Compound, Space group, System, Theory, Remark, Result, expt.
P63/mmc Ru(0001) on I41/a BaMoO4(101), -, -, r²SCAN+rVV10, -, shortest distance across the interface 2.21 Å; interface dipole (ID) 3.01 eV, -
TiTaMnNi, #216, (001)-plane biaxial strain: +0.5%, DFT-HSE06, -, density of states within about 0.2 eV of the Fermi energy 0.847 states/eV per atom; Fermi-surface average of v_F 3.406 10⁵ m/s; E_strained − E_unstrained 0.333 meV per atom; mean in-plane stress (negative in compression) 0.986 GPa, -
BaMgGe, #194, -, r²SCAN shifted to the HSE06 gap+SOC, -, "calculated absorption onset energy minus bandgap 0.26 eV; absorption threshold for vertical transitions at α = 10 μm⁻¹ 1.01 eV; α at 589 nm (direct transitions only) 50 per μm; ideal solar cell efficiency η (thickness L = 0.5 μm, direct absorption) 1.3 %", -
nickel monotelluride, #166, -, r²SCAN+rVV10, -, Drude plasma energy ħΩ_p 4.89 eV; root-mean-square Fermi velocity 5.29 ×10⁵ m/s; figure of merit ρ_0λ 11.2 ×10⁻¹⁶ Ω m²; minimum unscreened plasma frequency 3.96 eV; maximum plasma frequency 5.29 eV; resistivity–mean free path product along the best axis 9.98 ×10⁻¹⁶ Ω m², -
La6Ru2RhPt, #146, -, DFT-r2SCAN, -, 5d-projected electron count per La site in the occupied bands 2.0; E_F-referenced center of mass of the occupied La 5d partial DOS -1.94 eV; 4f-projected electron count per La site in the occupied bands 0.2; E_F-referenced center of mass of the occupied La 4f partial DOS -1.81 eV; 4d-projected electron count per Ru site in the occupied bands 7.5; E_F-referenced center of mass of the occupied Ru 4d partial DOS -1.76 eV, -
ordered SrIn0.8Al0.2, #123, -, DFT-r2SCAN, -, unscreened Drude plasma frequency ħω_p 5.46 eV; smallest eigenvalue of the unscreened plasma frequency tensor 5.33 eV; lowest plasmon energy ħω_pl 10.08 eV; LSPR quality factor −ε′/ε″ (λ = 633 nm) 0.77; percentage of solar radiation absorbed by an opaque slab 34 %; VLT (10 nm film) 35 %, -
Ba2ZnIrO6, #225, -, DFT-r2SCAN, -, ΔE to next VB (same spin) 0.28 eV, -
LuGa2, #191, -, DFT-PBEsol, -, cell volume per atom 18.4 Å³/atom, -
V7Cu, I4/mmm, -, DFT (LDA), -, calculated E_g 0.00 eV, -
Mg2Pt5Ga, Pbam, -, DFT-r2SCAN, -, average Bader charge of Mg 1.65 e; average Bader charge of Pt -0.81 e; average Bader charge of Ga 0.75 e, -
ordered BeTe0.25Se0.75, #31, -, DFT-HSE06, -, calculated direct band gap 3.68 eV; density 4.54 g cm⁻³; energy above the lowest-energy combination of other phases 28 meV per atom, -
Fe2AlB2, Cmmm, -, DFT-r2SCAN, -, zero-point volume expansion 0.82 % of volume; volume V at room temperature 9.16 Å³/atom; crystal density (300 K) 5.81 g cm⁻³; static-lattice bulk modulus 228 GPa; bulk modulus K at T = 0 K 221 GPa; bulk modulus K at room temperature 219 GPa, "volume = 9.28 Å³/atom (diffraction), bulk modulus = 162.4 GPa (298 K, mechanical resonance)"
Pu3IBr7, #8, -, r²SCAN+rVV10, -, density of states at the Fermi level with spin-orbit coupling 0.81 per eV per atom, -
Ag2HgGeSe2Te2, Fmm2, -1.5% uniaxial strain along [100], PET-MAD-S 1.6 (machine-learned potential), -, wavenumber of the lowest-lying optical phonon at the Brillouin zone centre (negative if imaginary) 19.36 cm⁻¹, -
Cs4BiH, C2/c, -, r²SCAN+rVV10, -, E_above_hull 50 meV per atom; energy of cohesion 1.74 eV atom⁻¹; density 4.56 g cm⁻³; heat of formation with spin-orbit effects included -0.407 eV atom⁻¹, -
Hf2TiIrO8, C2/m, -3% biaxial strain in the (001) plane, DFT-r2SCAN, -, a 9.121 Å; length of lattice vector b 6.108 Å; c-axis length 4.887 Å; density 8.845 g cm⁻³; average nearest-neighbor distance 1.978 Å; shortest bond length from Ir to its first coordination sphere 1.971 Å, -
CaNiAl2, Cmcm, -, DFT-r2SCAN, -, principal component of the electric field gradient at the calcium site -2.84 ×10²¹ V/m²; EFG asymmetry (Ca) 0.86; Ca quadrupolar coupling magnitude 2.80 MHz; Ca NQR frequency ν_NQR (highest line) 0.552 MHz; principal component of the electric field gradient at the nickel site 2.20 ×10²¹ V/m²; EFG asymmetry (Ni) 0.76, -
FePtSb6, #12, -, r²SCAN+rVV10, -, band gap pressure coefficient 39.5 meV/GPa; calculated band gap volume deformation potential -3.88 eV; calculated volume deformation potential of the minimum direct band gap -3.88 eV; K 98.2 GPa, -
amorphous SiO2, -, "Ga on Si's site, mean over sites", DFT-r2SCAN, the same calculation in HSE06 failed its lab check; a learned potential made the glass, E(-/0) - E_VBM 0.98 eV; E(2-/-) - E_VBM 7.76 eV, -
Zn3Ga4N6, #58, -, DFT-HSE06, -, calculated E_g 1.76 eV, -
Mn2ZnN, #63, "double counting: fixed, bands: pbesol, kelvin: 600", PBEsol+DMFT at 600 K with a fixed double counting, -, magnetic-ion PDOS normalized to the total DOS at the poorer DMFT gap edge (0 when the gap is absent or determined by a wide band) 0.00 %, -
Fe5ZnAl6, Cmmm, -, DFT-r2SCAN, -, Drude plasma energy ħΩ_p 2.46 eV; root-mean-square Fermi velocity 2.96 ×10⁵ m/s; figure of merit ρ_0λ 25.6 ×10⁻¹⁶ Ω m²; minimum unscreened plasma frequency 2.24 eV; maximum plasma frequency 2.61 eV; resistivity–mean free path product along the best axis 21.9 ×10⁻¹⁶ Ω m², -
La2Pd2Ge, #71, -, DFT-r2SCAN, -, unscreened Drude plasma frequency ħω_p 2.53 eV; smallest eigenvalue of the unscreened plasma frequency tensor 2.22 eV; lowest plasmon energy ħω_pl 12.07 eV; percentage of solar radiation absorbed by an opaque slab 48 %; VLT (10 nm film) 25 %; hyperbolic bandwidth 0.00 eV, -
"Au(111) on a CaCd2P2(10-11) substrate, coincidence cell 3", -, -, r²SCAN+rVV10, -, shortest distance across the interface 2.58 Å; interface dipole (ID) 1.61 eV, -